Calculated properties

Sr2Ag2Bi2Se3S3 [Pm] / r2SCAN / volume: 26.2 Å^3/atom
USSe [Pnma], +0.5% uniaxial strain along [100] / PBEsol / volume: 20.4 Å^3/atom
B4N2PAs [Pmm2] / TM / volume: 9.0 Å^3/atom
V<sub>6</sub>GaAl<sub>5</sub> [Immm] / r2SCAN / volume: 14.5 Å^3/atom
K3CePr2Se6 [C2/m] / r2SCAN+rVV10 / volume: 31.0 Å^3/atom
Ti<sub>3</sub>NbCo<sub>4</sub> [R-3m] / PET-OMat-S (machine-learned potential) / volume: 13.5 Å^3/atom
Pb<sub>3</sub>Ge<sub>5</sub> [Amm2], +2.25% biaxial strain in the (010) plane / r2SCAN / volume: 30.2 Å^3/atom
K<sub>2</sub>PdBr<sub>4</sub>Cl<sub>2</sub> [C2/m] / r2SCAN+rVV10 / volume: 27.7 Å^3/atom
BaAgVTe<sub>3</sub> [P2<sub>1</sub>/m] / PET-OMat-S (machine-learned potential) / volume: 29.6 Å^3/atom
Rb<sub>2</sub>Bi<sub>2</sub>(SeO<sub>3</sub>)<sub>3</sub>F<sub>2</sub> [Cm] / r2SCAN / volume: 16.9 Å^3/atom [lab value: volume 16.72 Å³/atom (293 K, diffraction)]
rock salt indium(II) telluride, +2.4% biaxial strain in the (111) plane / HSE06 (remark: doubtful: the k-mesh, or the interpolation on it, may be too coarse) / volume: 30.4 Å^3/atom [lab value: unstrained InTe (Fm-3m): volume 29.22 Å³/atom (diffraction)]
Sr4Ca4Mn5Fe3O24 [P1] / r2SCAN+U / volume: 10.8 Å^3/atom